Computed values

| crystal | symmetry | expt. | method | result |
|---|---|---|---|---|
| rocksalt hafnium nitride | Fm-3m | C44 = 150 GPa (295 K, neutron scattering) | LDA | elastic stiffness c33 677 GPa; elastic stiffness c44 126 GPa; elastic stiffness c66 126 GPa |
| mullite-type PbAlO(BO3) | - | - | HSE06+D3 | elastic stiffness c33 165 GPa; elastic stiffness c44 99.4 GPa; elastic stiffness c66 65.6 GPa |
| ordered Zr0.25Ti0.75Se2 | R-3m | - | rVV10 | elastic stiffness c33 40.17 GPa; elastic stiffness c44 2.92 GPa; VRH Poisson's ratio 0.325 |
| blue gold (AuIn2) | - | - | LAK | elastic stiffness c33 61.0 GPa; elastic stiffness c44 21.1 GPa; elastic stiffness c66 21.1 GPa |